DFT results

crystal; symmetry; expt.; functional; result
NpTl₃Sb₂Te₆; C2/m; -; r²SCAN+rVV10 shifted to the HSE06 gap; "static index of refraction (electronic only) 4.25; electronic part of the relative permittivity (εel) 18.0; refractive index at 589 nm 5.89; optical birefringence (λ → ∞) 0.032; birefringence at 589 nm 0.432; direct absorption edge (α = 1 μm⁻¹) 1.30 eV"
Mg₂Fr₂Po₃; C2/m; -; r²SCAN+rVV10 shifted to the HSE06 gap; "static index of refraction (electronic only) 2.36; electronic part of the relative permittivity (εel) 5.56; refractive index at 589 nm 2.65; optical birefringence (λ → ∞) 0.017; birefringence at 589 nm 0.184; direct absorption edge (α = 1 μm⁻¹) 2.07 eV"
SrPbTi2O6; Amm2; Pb0.5Sr0.5TiO3 (alloy): refractive index = 2.27 (film, at 532 nm); r²SCAN shifted to the HSE06 gap; "static index of refraction (electronic only) 2.32; electronic part of the relative permittivity (εel) 5.36; refractive index at 589 nm 2.40; optical birefringence (λ → ∞) 0.022; birefringence at 589 nm 0.037; Abbe no. 20"
AlAuS₂; Cmme; -; r²SCAN+rVV10 shifted to the HSE06 gap; "static index of refraction (electronic only) 2.40; electronic part of the relative permittivity (εel) 5.74; refractive index at 589 nm 2.53; optical birefringence (λ → ∞) 0.438; birefringence at 589 nm 0.490; Abbe no. 14"
GaSbO₃; R-3; -; r²SCAN+rVV10 shifted to the HSE06 gap; "static index of refraction (electronic only) 1.98; electronic part of the relative permittivity (εel) 3.92; refractive index at 589 nm 2.04; optical birefringence (λ → ∞) 0.112; birefringence at 589 nm 0.125; Abbe no. 24"
K4MnF6; R-3c; -; r²SCAN+U shifted to the HSE06 gap; "static index of refraction (electronic only) 1.42; electronic part of the relative permittivity (εel) 2.03; refractive index at 589 nm 1.43; optical birefringence (λ → ∞) 0.006; birefringence at 589 nm 0.006; Abbe no. 88"
Au₂ZnF₁₂; C2/c; -; r²SCAN shifted to the HSE06 gap; "static index of refraction (electronic only) 1.82; electronic part of the relative permittivity (εel) 3.33; refractive index at 589 nm 1.88; optical birefringence (λ → ∞) 0.020; birefringence at 589 nm 0.021; Abbe no. 21"
(NH4)2CrF6; P-3m1; -; r²SCAN+U+rVV10 shifted to the HSE06 gap; "static index of refraction (electronic only) 1.56; electronic part of the relative permittivity (εel) 2.45; refractive index at 589 nm 1.58; optical birefringence (λ → ∞) 0.004; birefringence at 589 nm 0.004; Abbe no. 39"
Ba2H2O; Ibam; -; r²SCAN+rVV10 shifted to the HSE06 gap; "static index of refraction (electronic only) 1.82; electronic part of the relative permittivity (εel) 3.32; refractive index at 589 nm 1.88; optical birefringence (λ → ∞) 0.055; birefringence at 589 nm 0.068; Abbe no. 20"
Cs2KCeCl6; Fm-3m; -; r²SCAN+U shifted to the HSE06 gap; "static index of refraction (electronic only) 1.54; electronic part of the relative permittivity (εel) 2.36; refractive index at 589 nm 1.55; Abbe no. 61; direct absorption edge (α = 1 μm⁻¹) 6.04 eV; computed E_onset − Eg 1.30 eV"
YAc(AsO4)2; I-4; -; r²SCAN shifted to the HSE06 gap; "static index of refraction (electronic only) 1.86; electronic part of the relative permittivity (εel) 3.45; refractive index at 589 nm 1.88; optical birefringence (λ → ∞) 0.022; birefringence at 589 nm 0.024; Abbe no. 55"
UPO₄Cl; Cmcm; -; r²SCAN+U shifted to the HSE06 gap; "static index of refraction (electronic only) 1.84; electronic part of the relative permittivity (εel) 3.40; refractive index at 589 nm 1.88; optical birefringence (λ → ∞) 0.145; birefringence at 589 nm 0.166; Abbe no. 28"
TiBaN₂; P4/nmm; -; r²SCAN shifted to the HSE06 gap; "static index of refraction (electronic only) 2.66; electronic part of the relative permittivity (εel) 7.08; refractive index at 589 nm 2.99; optical birefringence (λ → ∞) 0.048; birefringence at 589 nm 0.143; direct absorption edge (α = 1 μm⁻¹) 1.99 eV"
WTl₂Cl₂F₄; C2/m; -; r²SCAN+U shifted to the HSE06 gap; "static index of refraction (electronic only) 1.92; electronic part of the relative permittivity (εel) 3.70; refractive index at 589 nm 1.98; optical birefringence (λ → ∞) 0.092; birefringence at 589 nm 0.102; direct absorption edge (α = 1 μm⁻¹) 3.48 eV"
PbSbSe₂F; P4/nmm; -; r²SCAN+rVV10 shifted to the HSE06 gap; "static index of refraction (electronic only) 5.63; electronic part of the relative permittivity (εel) 31.7; optical birefringence (λ → ∞) 3.433; birefringence at 589 nm 0.869; direct absorption edge (α = 1 μm⁻¹) 0.38 eV"
monoclinic wolframite-type WCuO₄; -; WCuO4 (P-1): electronic permittivity = 4.5 (along c, fit to index dispersion from interference fringes); r²SCAN shifted to the HSE06 gap; "static index of refraction (electronic only) 2.29; electronic part of the relative permittivity (εel) 5.27; refractive index at 589 nm 2.39; optical birefringence (λ → ∞) 0.208; birefringence at 589 nm 0.255; Abbe no. 18"
KFr₂SbI₆; Fm-3m; -; r²SCAN+rVV10 shifted to the HSE06 gap; "static index of refraction (electronic only) 2.08; electronic part of the relative permittivity (εel) 4.34; refractive index at 589 nm 2.24; Abbe no. 7.6; direct absorption edge (α = 1 μm⁻¹) 2.99 eV; computed E_onset − Eg 0.02 eV"
Ce4Mn4O11; Pm; -; r²SCAN+U shifted to the HSE06 gap; "static index of refraction (electronic only) 2.34; electronic part of the relative permittivity (εel) 5.49; refractive index at 589 nm 2.68; optical birefringence (λ → ∞) 0.309; birefringence at 589 nm 0.622; direct absorption edge (α = 1 μm⁻¹) 2.11 eV"
LiSrSmS3; C2/m; -; r²SCAN shifted to the HSE06 gap; "static index of refraction (electronic only) 2.26; electronic part of the relative permittivity (εel) 5.10; refractive index at 589 nm 2.37; optical birefringence (λ → ∞) 0.052; birefringence at 589 nm 0.064; direct absorption edge (α = 1 μm⁻¹) 3.09 eV"
h-ScFeO₃; -; -; r²SCAN+U shifted to the HSE06 gap; "static index of refraction (electronic only) 2.14; electronic part of the relative permittivity (εel) 4.60; refractive index at 589 nm 2.23; optical birefringence (λ → ∞) 0.066; birefringence at 589 nm 0.091; Abbe no. 15"
RbAgSO4; P31c; -; r²SCAN shifted to the HSE06 gap; "static index of refraction (electronic only) 1.60; electronic part of the relative permittivity (εel) 2.56; refractive index at 589 nm 1.61; optical birefringence (λ → ∞) 0.010; birefringence at 589 nm 0.011; Abbe no. 62"
CoNiGeO₄; Imma; -; r²SCAN+U shifted to the HSE06 gap; "static index of refraction (electronic only) 2.00; electronic part of the relative permittivity (εel) 4.01; refractive index at 589 nm 2.05; optical birefringence (λ → ∞) 0.011; birefringence at 589 nm 0.013; Abbe no. 29"
CuHoPbSe₃; Pnma; -; r²SCAN shifted to the HSE06 gap; "static index of refraction (electronic only) 3.06; electronic part of the relative permittivity (εel) 9.35; refractive index at 589 nm 3.54; optical birefringence (λ → ∞) 0.103; birefringence at 589 nm 0.217; direct absorption edge (α = 1 μm⁻¹) 2.20 eV"
C₁₀H₁₂O₃N₂; P1; -; r²SCAN+rVV10 shifted to the HSE06 gap; "static index of refraction (electronic only) 1.60; electronic part of the relative permittivity (εel) 2.55; refractive index at 589 nm 1.61; optical birefringence (λ → ∞) 0.140; birefringence at 589 nm 0.149; Abbe no. 48"